Within DD-PBE0, CsKRb2Li4Te4 (I4mm) (biaxially strained by -0.75% in the (001) plane) is found to have a theoretical min. direct gap of 3.716 eV.
Within r2SCAN, Mg2TiB4 (R-3m) is found to have a volumetric mass density of 3.08 g/cm³, a ΔE vs. competing phases of 37 meV/atom, a crystal binding energy relative to isolated atoms of 5.20 eV atom⁻¹ and a Fermi-level density of states of 0.16 per eV per atom.
Within r2SCAN, the (10-10) surface of Co2Al5 (P63/mmc) (ending in half a plane of Al over Al) is found to have an isotropic part of the surface stress tensor (positive for tension) of 2.7 N/m.
Sr2YBiSe5 (C2/m) was studied in r2SCAN, where its theoretical band gap equals 1.67 eV.
Within r2SCAN+U, Co2Fe3Sn(PO4)6 (P1) is found to have a theoretical band gap of 0.00 eV.
Within HSE06, MnAg2 (P4/nmm) (remark: not the ground state) is found to have a theoretical band gap of 0.00 eV.
Within r2SCAN+U+rVV10, RbPbCoCl5 (C2/c) is found to have a CBM effective mass of 15.00 m₀.
Pd2PtAg (Cmmm) was studied in r2SCAN, where its plasma frequency equals 6.4 eV, its Fermi velocity vF (rms) equals 0.49 ×10⁶ m/s, its logarithmic average phonon frequency ω_log equals 12 meV, its α²F(ω)/ω-weighted RMS phonon energy equals 14 meV, its electron-phonon coupling constant λ times mean square phonon energy equals 55 meV² and its λ-weighted median phonon energy equals 13 meV.
Within r2SCAN + SOC, Sr2SnTe2S2 (P21/m) (remark: The undoped crystal's own electrons and holes change the coefficient by 10 μV/K or more up to 10¹⁸ per cm³ at 600 K and up to 10¹⁹ at 900 K, and the second set's often at heavier doping and lower temperature too. Those values, of which some even have their sign reversed, hang on the gap, and on giving electrons and holes the same relaxation time. r2SCAN usually makes a gap too narrow. HSE06 gives these bands a gap of 0.87 eV) is found to have a S (undoped, highest-σ direction, 300 K) of -820 uV/K, a S (undoped, highest-σ direction, 600 K) of -517 uV/K, a S (undoped, highest-σ direction, 900 K) of -415 uV/K, a S (undoped, second-best conducting axis, 300 K) of 694 uV/K, a S (undoped, second-best conducting axis, 600 K) of 384 uV/K and a S (undoped, second-best conducting axis, 900 K) of 281 uV/K.
TaZrC (P3m1) was studied in WC, where its theoretical band gap equals 0.00 eV.
Within HSE06, Mn2CoZn (P4mm) (P = 2.5 GPa) is found to have a theoretical band gap of 0.00 eV.
The (010) surface of Ga3Al2P2Sb3 (Cm) (4.1 Å film) was studied in N12-SX, where its surface IP equals 5.42 eV.
Within r2SCAN, La3Ir2Pt2Si4 (Immm) is found to have a per-atom electron population of the occupied La(5d) states of 2.1, an EF-referenced center of mass of the occupied La 5d partial DOS of -2.92 eV, a per-atom electron population of the occupied La(4f) states of 0.2, an EF-referenced center of mass of the occupied La 4f partial DOS of -2.17 eV, a per-atom electron population of the occupied Ir(5d) states of 8.0 and an EF-referenced center of mass of the occupied Ir 5d partial DOS of -3.59 eV.
LiHg2BSe4 (I-4) (biaxially strained by +3% in the (001) plane) was studied in r2SCAN, where its lowest ω_opt(Γ) (< 0 if imaginary) equals 27.54 1/cm.
Within r2SCAN, a Nb3Os gate electrode on a-ZrO2 (remark: a learned potential made the glass; this method failed a lab check: effective work function on HfO₂) is found to have an effective work function of 3.95 eV.
Within r2SCAN, Rb2Al2Sb2O7 (P-3m1) is found to have a mn* parallel to the (001) plane of 0.62 m₀ and an electron effective mass along c of 1.3 m₀.
L12 Ni3Ge (Pm-3m) (at T = 300 K) was studied in r2SCAN (remark: metallic, and in good metals electrons carry most of the heat; the lattice part leaves out scattering by electrons, so may be too high), where its Wiedemann–Franz electronic thermal conductivity at 300 K equals 19 W/m-K, its lattice thermal conductivity equals 12 W/m-K, its lattice thermal conductivity κl in the absence of isotopic disorder equals 13 W/m-K, its lattice thermal conductivity at a grain size of 100 nm equals 9.7 W/m-K, its phonon thermal diffusivity equals 3.5 mm²/s, its volumetric specific heat at constant volume equals 3.48 MJ/(m³ K) and its anharmonic linewidth/frequency (heat-capacity-weighted, %) equals 1.5.
Within r2SCAN, PtPd2Tl (P4/mmm) is found to have a cell volume per atom of 16.7 Å³/atom.
Within r2SCAN, pyrite-type cadmium peroxide is found to have a mean vibrational wavenumber of the Cd sublattice of 126 1/cm and a mean vibrational wavenumber of the O sublattice of 405 1/cm.
tetragonal Hf2Ge (211) covered by tetragonal Hf2Si (211), fit 2 was studied in r2SCAN+rVV10, where its interfacial work of separation equals 4.81 J m-2, its minimum distance across the interface d_min equals 2.62 angstrom and its work function of Hf2Si minus that of Hf2Ge equals -0.0196 eV.
A missing hafnium atom (VHf) in monoclinic hafnium oxide was studied in HSE06 (remark: the host may rearrange around v_Hf(-1)), where its magnetic moment (q = -1) equals 1 μ_B.
Sr4MnF10 (I4/m) was studied in r2SCAN+U, where its stiffness matrix element C16 equals 7.9 GPa.
Electrons in Sr6Y2Ga4O15 (C2) was studied in r2SCAN + SOC, where its absolute Seebeck coefficient S(T = 900 K) at doping level N = 1e+18 cm⁻³ equals -527 uV/K, its absolute Seebeck coefficient S(T = 900 K) at doping level N = 1e+19 cm⁻³ equals -331 uV/K and its absolute Seebeck coefficient S(T = 900 K) at doping level N = 1e+20 cm⁻³ equals -150 uV/K.
A (011) slab of Ca2ZnAl (Pmc2_1) was studied in RPBE, where its N adsorption energy (RPBE) equals -1.49 eV.
Within r2SCAN, ZrTiPt6 (P4/mmm) is found to have a ρ × λ (worst axis) of 58.1 ×10⁻¹⁶ Ω m².
SbFeO3 (Pnma) was studied in PBEsol (remark: not the ground state), where its N(E) within ~0.4 eV of EF equals 0.609 states/eV per atom, its spin polarisation in the vicinity of the Fermi level equals -68.02 % and its largest local magnetic moment (spin contribution) equals 2.664 μ_B.
C7H9CuMo3N5O10 (P2_1/m) was studied in HSE06, where its theoretical min. direct gap equals 2.93 eV.
Within r2SCAN+rVV10, Eu2SnBr6 (R-3m) is found to have a saturation magnetization of 0.52 T and a P(EF) of 80 %.
The tantalum–strontium complex (TaHf–SrHf) in HZO (Pc) (ordered mixed crystal) was studied in HSE06, where its pairing energy for Fermi energy at mid-gap (energy released on pairing) equals 0.47 eV and its pairing energy for neutral defects (energy released on pairing) equals 3.63 eV.
Within r2SCAN+U, NaNiZr2F11 (C2/m) is found to have a T_MFA of 2.1 K and a ΘCW of -2.2 K.
Experiment gives SrMgF4 (P21) a volume of 13.20 Å³/atom (150 K, diffraction). Within PBEsol, strontium magnesium fluoride (I4_1/a) is found to have a cell volume per atom of 14.0 Å³/atom.
NaAgMgI4 (Imma) was studied in r2SCAN+rVV10, where its energy above the convex hull equals 39 meV/atom, its crystal binding energy relative to isolated atoms equals 2.69 eV atom⁻¹, its volumetric mass density equals 4.60 g/cm³ and its ΔEf with SOC equals -0.966 eV atom⁻¹.